First-principles data

Task: estimate the r2SCAN result for monoclinic Cu2F5 [C2/c].
Answer: E_above_hull 6 meV/atom, atomisation energy per atom 3.47 eV atom⁻¹ and ρ_calc 4.76 g/cc

Task: estimate the r2SCAN with HSE06 band edges result for Li on Mg's site in BaMg3TiN4 [Cm] (site 2a at 0.18 0 0.56, in the growth that favours it most).
Answer: formation energy ΔEf with the Fermi level at the center of the bandgap 0.75 eV

Task: estimate the r2SCAN result for tetragonal AuIrNi [P4/nmm].
Answer: cell volume per atom 14 Å³ per atom

Task: estimate the r2SCAN+SOC result for tetragonal Ag3IrSc4 [P4/mmm].
Answer: cell volume per atom 19 Å³ per atom

Task: estimate the HSE06 + SOC result for rhombohedral AuBiSSe [R3m].
Answer: Seebeck coefficient at zero doping and T = 600 K -208 μV K⁻¹ and Seebeck coefficient at zero doping and T = 900 K -114 μV K⁻¹

Task: estimate the r2SCAN result for La2Zn5In [Cmcm].
Answer: computed E_gap 0.0 eV

Q: What does r2SCAN give for triclinic silver bichromate [P-1]?
A: The energy separation between the two highest valence bands is 0.09 eV.

Q: What does r2SCAN give for cubic Cu4SnY [F-43m]?
A: The total DOS at the Fermi energy calculated with SOC is 0.58 per eV per atom.

Task: estimate the r2SCAN+rVV10 result for Pca2_1 ZrO2(110) on a F-43m InP(110) substrate.
Answer: W_sep 0.791 J/m2, shortest film–substrate distance 2.10 angstrom and dipole potential step across the interface -1.50 eV

Q: What does r2SCAN + SOC give for tetragonal N2Sr6Te3 [I4/mmm] (remark: The undoped crystal's own electrons and holes change the coefficient by 10 μV/K or more up to 10¹⁸ per cm³ at 900 K, and the second set's often at heavier doping and lower temperature too. Those values hang on the gap, and on giving electrons and holes the same relaxation time. r2SCAN usually makes a gap too narrow. HSE06 gives these bands a gap of 1.59 eV)?
A: The Seebeck coefficient at zero doping and T = 600 K is -304 μV K⁻¹ and the Seebeck coefficient at zero doping and T = 900 K is -268 μV K⁻¹.

Task: estimate the r2SCAN result for Y5Ga2Sb [I4/mcm].
Answer: mean Bader charge on yttrium atoms 1.36 e, mean Bader charge on gallium atoms -2.19 e and mean Bader charge on antimony atoms -2.13 e

Task: estimate the HSE06 result for monoclinic Ag2AuCl8Na [P2/m].
Answer: computed E_gap 1.6 eV

Q: What does r2SCAN give for the (111) surface of Ti6Pd7Al16 [Fm-3m]?
A: The surface energy γ is 1.6 J/m2.

Q: What does HSE06 give for orthorhombic lanthanum scandate [Pnma]?
A: The computed fundamental gap including SOC is 5.84 eV.
Experimentally, it has a band gap of 6.0 eV (onset of optical conductivity).

Q: What does r2SCAN with HSE06 band edges give for a vanadium self-interstitial in monoclinic O8V2W [Cm] (remark: further charges may be stable)?
A: The PL band width W(300 K) for hole capture by the +4 state is 0.66 eV.

Task: estimate the r2SCAN+rVV10 shifted to the HSE06 gap result for Rb3HClF [P21/m].
Answer: direct optical absorption onset E_onset at 1 μm⁻¹ 5.06 eV, computed excess of the optical onset over the energy gap 0.53 eV, direct optical absorption onset E_onset at 10 μm⁻¹ 5.21 eV, α at 589 nm (direct transitions only) 0.00 per μm and ideal solar conversion efficiency of a 0.5 micron thick PV cell without phonon-assisted absorption 0.0 %

Q: What does LDA give for tetragonal ordered Mg0.5Cd0.5Te [P-4m2] ((001) plane strained biaxially by -1.5%)?
A: The cell volume per atom is 32 Å³ per atom.

Q: What does r2SCAN give for monoclinic C3V2Zr2 [C2/m]?
A: The elastic stiffness C44 is 130 GPa, the elastic stiffness C55 is 103 GPa, the elastic stiffness C66 is 124 GPa, the elastic stiffness C15 is -7.2 GPa, the elastic stiffness C25 is 10.1 GPa and the elastic stiffness C35 is -2.3 GPa.

Q: What does r2SCAN+rVV10 give for monoclinic Ga2IrO5 [P2/m] (remark: the magnetic order is undecided)?
A: The largest atomic magnetic moment is 0.45 μ_B, the saturation magnetization is 0.00 T, the unsigned degree of spin polarisation at EF is 0.00 % and the energy gain of the FM state over the most stable alternative spin configuration is -3 meV per magnetic atom.

Q: What does r2SCAN give for S-site Bi (Bi_{S}) (site 1 of 3) in wurtzite-stannite CZGS (1/16 substitution)?
A: The computed HOMO-LUMO energy gap ΔEHL is 0.197 eV and the computed widest DOS gap near the Fermi level EF is 0.203 eV.
Measurements on undoped Cu2ZnGeS4 (orthorhombic, Pmn21) find a band gap of 2.04 eV.

Q: What does r2SCAN+rVV10 give for RaDyAgTe3 [Cmcm]?
A: The energy separation between the two highest valence bands is 0.01 eV.

Q: What does r2SCAN+U+rVV10 give for CsSrMn2Br8 [P-3]?
A: The cell volume per atom is 34 Å³ per atom.

Q: What does HSE06 + SOC give for electrons in trigonal S2SeSn3 [P-3m1]?
A: The (S²σ/τ)_max at T = 300 K is 22 ×10¹⁰ W/(m K² s) and the (S²σ/τ)_max at T = 600 K is 41 ×10¹⁰ W/(m K² s).

Task: estimate the r2SCAN+rVV10 result for monoclinic Br5CdInPb [C2/c].
Answer: number of electrons in occupied 6s states per Pb atom 2.0, centre of gravity of the occupied Pb 6s states with respect to the top of the valence band -6.59 eV, number of electrons in occupied 6p states per Pb atom 1.4, number of electrons in occupied 4d states per Cd atom 10, centre of gravity of the occupied Cd 4d states with respect to the top of the valence band -7.80 eV and number of electrons in occupied 5s states per In atom 2.0